Calculated properties

crystal; symmetry; case; expt.; theory; remark; result
Ta₂MnZn₂O₈; No. 15; absolute temperature 300 K; -; r²SCAN+U; -; "a-axis phonon thermal conductivity κph 3.2 W/m-K; lattice contribution to the b-axis thermal conductivity 3.7 W/m-K; lattice thermal conductivity along [001] 5.3 W/m-K"
antiperovskite Li3OBr; Pm-3m; at 300 K; -; DFT (r2SCAN); -; "κ_lat 5.1 W/m-K; phonon thermal conductivity of the isotopically pure crystal 5.3 W/m-K; lattice thermal conductivity including grain-boundary scattering (100 nm grains) 3.9 W/m-K; lattice contribution to the thermal diffusivity 1.8 mm²/s; volumetric heat capacity at constant volume 2.79 MJ/(m³ K); heat-capacity-weighted mean anharmonic linewidth relative to frequency (%) 4.1"
MnF2; Pbcn; at 300 K; MnF2 (P42/mnm): thermal conductivity 7.7 W/(m K) (single crystal, along a, 300 K); r²SCAN+U; -; "a-axis phonon thermal conductivity κph 4.0 W/m-K; lattice contribution to the b-axis thermal conductivity 3.9 W/m-K; lattice thermal conductivity along [001] 4.6 W/m-K"
In₂Ba₄Te₂S₅; No. 127; absolute temperature 300 K; -; r²SCAN+rVV10; -; "κ_lat 1.4 W/m-K; phonon thermal conductivity of the isotopically pure crystal 1.4 W/m-K; lattice thermal conductivity including grain-boundary scattering (100 nm grains) 1.0 W/m-K; lattice contribution to the thermal diffusivity 1.1 mm²/s; volumetric heat capacity at constant volume 1.33 MJ/(m³ K); heat-capacity-weighted mean anharmonic linewidth relative to frequency (%) 2.2"
In₂ZnCu₂S₅; No. 8; absolute temperature 300 K; -; DFT (r2SCAN); -; "κ_lat 8.2 W/m-K; phonon thermal conductivity of the isotopically pure crystal 8.2 W/m-K; lattice thermal conductivity including grain-boundary scattering (100 nm grains) 3.4 W/m-K; lattice contribution to the thermal diffusivity 4.5 mm²/s; volumetric heat capacity at constant volume 1.81 MJ/(m³ K); heat-capacity-weighted mean anharmonic linewidth relative to frequency (%) 2.1"
α-Dy₂S₃; -; absolute temperature 600 K; -; DFT (r2SCAN); -; "a-axis phonon thermal conductivity κph 1.5 W/m-K; lattice contribution to the b-axis thermal conductivity 2.2 W/m-K; lattice thermal conductivity along [001] 1.5 W/m-K"
SnCa₂O₂S₂; No. 12; absolute temperature 300 K; -; DFT (r2SCAN); -; "κ_lat 3.6 W/m-K; phonon thermal conductivity of the isotopically pure crystal 3.7 W/m-K; lattice thermal conductivity including grain-boundary scattering (100 nm grains) 2.8 W/m-K; lattice contribution to the thermal diffusivity 1.8 mm²/s; volumetric heat capacity at constant volume 1.97 MJ/(m³ K); heat-capacity-weighted mean anharmonic linewidth relative to frequency (%) 2.8"
SnGa₄Sb₂Te; No. 121; absolute temperature 300 K; -; r²SCAN+rVV10; -; "κ_lat 14 W/m-K; phonon thermal conductivity of the isotopically pure crystal 15 W/m-K; lattice thermal conductivity including grain-boundary scattering (100 nm grains) 5.8 W/m-K; lattice contribution to the thermal diffusivity 10 mm²/s; volumetric heat capacity at constant volume 1.37 MJ/(m³ K); heat-capacity-weighted mean anharmonic linewidth relative to frequency (%) 0.74"
Rh₂Se₃O₉; No. 176; absolute temperature 300 K; -; DFT (r2SCAN); -; "κ_lat 6.9 W/m-K; phonon thermal conductivity of the isotopically pure crystal 7.0 W/m-K; lattice thermal conductivity including grain-boundary scattering (100 nm grains) 3.6 W/m-K; lattice contribution to the thermal diffusivity 3.2 mm²/s; volumetric heat capacity at constant volume 2.16 MJ/(m³ K); heat-capacity-weighted mean anharmonic linewidth relative to frequency (%) 1.8"
Na3Ca2TaO6; Fddd; at 600 K; -; DFT (r2SCAN); -; "κ_lat 2.3 W/m-K; phonon thermal conductivity of the isotopically pure crystal 2.3 W/m-K; lattice thermal conductivity including grain-boundary scattering (100 nm grains) 1.9 W/m-K; lattice contribution to the thermal diffusivity 0.74 mm²/s; volumetric heat capacity at constant volume 3.09 MJ/(m³ K); heat-capacity-weighted mean anharmonic linewidth relative to frequency (%) 5.2"
ilmenite-type VCuO₃; No. 148; absolute temperature 300 K; -; DFT (r2SCAN); -; "a-axis phonon thermal conductivity κph 4.8 W/m-K; lattice contribution to the b-axis thermal conductivity 4.8 W/m-K; lattice thermal conductivity along [001] 2.8 W/m-K"
TaHoO₄; No. 13; absolute temperature 300 K; TaHoO4 (C2/c): thermal conductivity 3.7 W/(m K) (corrected for a porosity of 5.5%, at 25 °C, by laser flash, on a polycrystal); DFT (r2SCAN); -; "κ_lat 6.8 W/m-K; phonon thermal conductivity of the isotopically pure crystal 6.8 W/m-K; lattice thermal conductivity including grain-boundary scattering (100 nm grains) 4.7 W/m-K; lattice contribution to the thermal diffusivity 2.6 mm²/s; volumetric heat capacity at constant volume 2.60 MJ/(m³ K); heat-capacity-weighted mean anharmonic linewidth relative to frequency (%) 1.9"
PtMnTeO₆; No. 163; absolute temperature 600 K; -; r²SCAN+U; -; "κ_lat 6.0 W/m-K; phonon thermal conductivity of the isotopically pure crystal 6.0 W/m-K; lattice thermal conductivity including grain-boundary scattering (100 nm grains) 4.4 W/m-K; lattice contribution to the thermal diffusivity 1.9 mm²/s; volumetric heat capacity at constant volume 3.20 MJ/(m³ K); heat-capacity-weighted mean anharmonic linewidth relative to frequency (%) 1.8"
In₅CuS₈; No. 216; absolute temperature 300 K; -; DFT (r2SCAN); -; "κ_lat 3.5 W/m-K; phonon thermal conductivity of the isotopically pure crystal 3.5 W/m-K; lattice thermal conductivity including grain-boundary scattering (100 nm grains) 2.0 W/m-K; lattice contribution to the thermal diffusivity 2.0 mm²/s; volumetric heat capacity at constant volume 1.73 MJ/(m³ K); heat-capacity-weighted mean anharmonic linewidth relative to frequency (%) 2.6"
ZnCaGe₂N₄; No. 82; absolute temperature 600 K; -; DFT (r2SCAN); -; "a-axis phonon thermal conductivity κph 6.0 W/m-K; lattice contribution to the b-axis thermal conductivity 6.0 W/m-K; lattice thermal conductivity along [001] 5.6 W/m-K"
CaAgP; Pnma; at 600 K; -; DFT (r2SCAN); -; "a-axis phonon thermal conductivity κph 0.89 W/m-K; lattice contribution to the b-axis thermal conductivity 1.0 W/m-K; lattice thermal conductivity along [001] 0.73 W/m-K"
Ba2SrRuO6; I4/m; at 300 K; -; DFT (r2SCAN); -; "a-axis phonon thermal conductivity κph 1.0 W/m-K; lattice contribution to the b-axis thermal conductivity 1.0 W/m-K; lattice thermal conductivity along [001] 1.0 W/m-K"
itsiite (CaBa₂Si₄B₂O₁₄); -; absolute temperature 600 K; -; DFT (r2SCAN); -; "κ_lat 1.5 W/m-K; phonon thermal conductivity of the isotopically pure crystal 1.5 W/m-K; lattice thermal conductivity including grain-boundary scattering (100 nm grains) 1.4 W/m-K; lattice contribution to the thermal diffusivity 0.56 mm²/s; volumetric heat capacity at constant volume 2.63 MJ/(m³ K); heat-capacity-weighted mean anharmonic linewidth relative to frequency (%) 5.7"
ordered AlAs₀.₅P₀.₅; No. 115; absolute temperature 300 K; -; DFT (r2SCAN); -; "a-axis phonon thermal conductivity κph 69 W/m-K; lattice contribution to the b-axis thermal conductivity 69 W/m-K; lattice thermal conductivity along [001] 54 W/m-K"
WSn₂O₅; No. 14; absolute temperature 300 K; -; r²SCAN+rVV10; -; "a-axis phonon thermal conductivity κph 1.3 W/m-K; lattice contribution to the b-axis thermal conductivity 0.56 W/m-K; lattice thermal conductivity along [001] 1.8 W/m-K"
YSc₃B₄O₁₂; No. 2; absolute temperature 600 K; -; DFT (r2SCAN); -; "a-axis phonon thermal conductivity κph 4.2 W/m-K; lattice contribution to the b-axis thermal conductivity 3.8 W/m-K; lattice thermal conductivity along [001] 3.8 W/m-K"
ErAsSe; No. 62; absolute temperature 300 K; -; DFT (r2SCAN); "metallic, and in good metals electrons carry most of the heat; the lattice part leaves out scattering by electrons, so may be too high"; "a-axis phonon thermal conductivity κph 2.4 W/m-K; lattice contribution to the b-axis thermal conductivity 7.7 W/m-K; lattice thermal conductivity along [001] 6.8 W/m-K"
MgMnIn4S8; R3m; at 600 K; -; DFT (r2SCAN); -; "a-axis phonon thermal conductivity κph 2.5 W/m-K; lattice contribution to the b-axis thermal conductivity 2.5 W/m-K; lattice thermal conductivity along [001] 2.5 W/m-K"
Nd₂O₂S; No. 164; absolute temperature 600 K; -; DFT (r2SCAN); -; "a-axis phonon thermal conductivity κph 7.3 W/m-K; lattice contribution to the b-axis thermal conductivity 7.3 W/m-K; lattice thermal conductivity along [001] 5.1 W/m-K"